HSE06 (on a learned potential's structures, which DFT didn't relax again where its forces were small, with any size correction from that potential's own relaxations, and in HSE06's lattice) run on pyrochlore Lu2Mn2O7 finished: Em(V_O) for 3D percolation (HSE06) = 0.90 eV
r2SCAN+U run on TlMoF4 (C2/c) finished: calculated Eg = 3.7 eV
r2SCAN meta-GGA run on LaAuZnGa2 (I-4m2) finished: g(EF) = 0.34 per eV per atom
r2SCAN+SOC run on Ir5Pt3 (P4/mmm), pressurized to 2.5 GPa finished: density of states N(E) averaged over approximately EF ± 0.2 eV = 1.225 states/eV per atom
PET-MAD-S 1.6 (machine-learned potential) run on YZnIn (C2/m) finished: cell volume per atom = 22 Å³ per atom
r2SCAN+rVV10 with HSE06 band edges run on orthorhombic SiS2 (Ibam), Cr_Si defect finished: E_ZPL (electron capture, initial charge 0) = 1.98 eV, reorganisation energy λ for electron capture by a centre of charge 0 = 0.27 eV, average phonon energy for electron capture in charge state 0 = 50 meV, lower bound on the HR factor for electron capture at charge 0 = 5.3, classical energy barrier to non-radiative electron capture by the defect in charge state 0 = 2.79 eV, emission maximum assuming radiative electron capture by a center of charge 0 = 1.72 eV
r2SCAN meta-GGA run on Na2B2O4(OH)4·6H2O (P-1) finished: r2SCAN gap without SOC = 4.85 eV
DFT-LDA run on LiCa2Y3S6 (C2/m) finished: density of states N(E) averaged over approximately EF ± 0.4 eV = 0.303 states/eV per atom
r2SCAN meta-GGA run on Na3InO3 (P21/c) finished: calculated Eg = 2.2 eV
r2SCAN+rVV10 run on trigonal BaMg2Sb2(0001) grown on hexagonal CaAgAs(10-10) finished: interfacial work of separation = 1.19 J m-2, shortest nearest-neighbour distance across the interface = 2.58 angstrom, potential step due to the interface dipole = -0.516 eV
r2SCAN meta-GGA run on B4As3P (P-43m) finished: ρ_calc = 4.72 g/cm³, signed distance to the hull of all other phases (positive above) = 32 meV/atom, cohesive energy (E_coh) = 4.78 eV per atom
r2SCAN meta-GGA run on Sr3BiGaO6 (P21/c) finished: EFG Vzz (Bi) = -52.1 ×10²¹ V/m², (Vxx − Vyy)/Vzz at the Bi site = 0.24, Bi quadrupolar coupling magnitude = 532 MHz, highest Bi NQR frequency = 88.2 MHz, EFG Vzz (Ga) = 8.54 ×10²¹ V/m², (Vxx − Vyy)/Vzz at the Ga site = 0.08
r2SCAN meta-GGA run on Y5Ga2Bi (I4/mcm) finished: unscreened plasma energy of the conduction electrons = 2.09 eV, lowest principal unscreened plasma frequency = 1.90 eV, position of the lowest plasmon resonance = 13.50 eV, plasmonic FOM (−Re ε/Im ε) at 633 nm = 0.02, solar energy absorption of an opaque layer = 51 %, visible transmittance T_vis at a film thickness of 10 nm = 37 %
r2SCAN meta-GGA run on SrGdAu2Ga2 (P-3m1) finished: frequency of the lowest Γ-point optical mode (negative values denote imaginary frequencies) = 66.12 cm-1
HSE06 hybrid DFT run on orthorhombic WSnO4, (100) plane strained biaxially by +2.25% finished: a = 5.591 angstrom, unit-cell parameter b = 11.96 angstrom, c = 5.144 angstrom, ρ_calc = 7.075 g/cm³, ⟨dNN⟩ = 1.888 angstrom, shortest Sn nearest-neighbour distance = 2.204 angstrom [observed: WSnO4 (Pnna): a = 5.627, b = 11.649, c = 4.997 Å (diffraction, on the paper's own axes)]
SOGGA11 run on GaAl7N4Sb4 (R3m) finished: density of states N(E) averaged over approximately EF ± 0.4 eV = 0.287 states/eV per atom